Calculated properties

HfTeSe₄ (space group P2/m) / HSE06 / calculated E_gap: 1.1 eV
Sb₂AsS₂ (space group C2/m) / HSE06 / calculated E_gap: 0.7 eV
CsK₂CdH₅ (space group I4/mcm) / HSE06 / calculated E_gap: 3.9 eV
BiAs₂GaSe₂Te₄ (space group Pm) / B3LYP (remark: doubtful) / calculated E_gap: 0.6 eV
BaIn₂O₄ (space group P2₁/m), (100)-plane biaxial strain: -1.6% / PBEsol / calculated E_gap: 2.3 eV; vs expt.: unstrained BaIn2O4 (monoclinic, P21/c): band gap = 2.8 eV (powder, diffuse reflectance)
BeZnSe₂ (space group P4̄m2), +1% uniaxial strain parallel to [001] / B1WC / calculated E_gap: 3.3 eV
Mn₅Al (space group Cmmm) / PBEsol / calculated E_gap: 0.0 eV
Ba₂Pt(OH)₂S₂ (space group C2/m) / HSE06 / calculated E_gap: 2.4 eV
Pb₇O₄(BO₃)Br₃ (space group C2/c), based on the r2SCAN crystal structure / HSE06 / calculated E_gap: 2.8 eV
La₂FeO₅ (space group P2₁/c) / HSE06 / calculated E_gap: 2.0 eV
RbZnBe₃F₉ (space group P6̄c2) / HSE06 / calculated E_gap: 8.8 eV
ZrNiCuAl (space group F4̄3m), (001)-plane biaxial strain: +1.5% / LDA / calculated E_gap: 0.0 eV